- huntite-type Al3B4DyO12: r2SCAN meta-GGA V/N 9 Å3/atom; vs experimental value: volume 9.02 Å³/atom (100 K, diffraction)
- Y2O2Te in I4/mmm: r2SCANh V/N 19 Å3/atom
- La3Th4Ga3 in P63mc: r2SCAN meta-GGA V/N 30 Å3/atom
- Ru4SiGe in Pmc21, 1 + 1 superlattice: r2SCAN+D3(BJ) V/N 13 Å3/atom
- Y2ScAlN4 in C2/m, +1% uniaxial strain along [010]: PET-MAD-S 1.6 (machine-learned potential) V/N 12 Å3/atom
- CoNiSb2Zr4 in Pm: r2SCAN meta-GGA V/N 20 Å3/atom
- Ni4TaNb4Sb3O24 in Cmm2: r2SCAN+U V/N 11 Å3/atom
- AgCuGa2S2Te2 in C2: HISS V/N 24 Å3/atom
- Al3NiRu2 in P-3m1, (0001) plane strained biaxially by +4.5%: SevenNet-0 (machine-learned potential) V/N 14 Å3/atom
- GdS3Sc in Pnma: r2SCAN0 V/N 22 Å3/atom; vs experimental value: volume 21.24 Å³/atom (diffraction)
- InGaSb2 in P3m1: DFT-LDA V/N 31 Å3/atom
- YNi2GeSb in Fmm2: DFT-LDA V/N 17 Å3/atom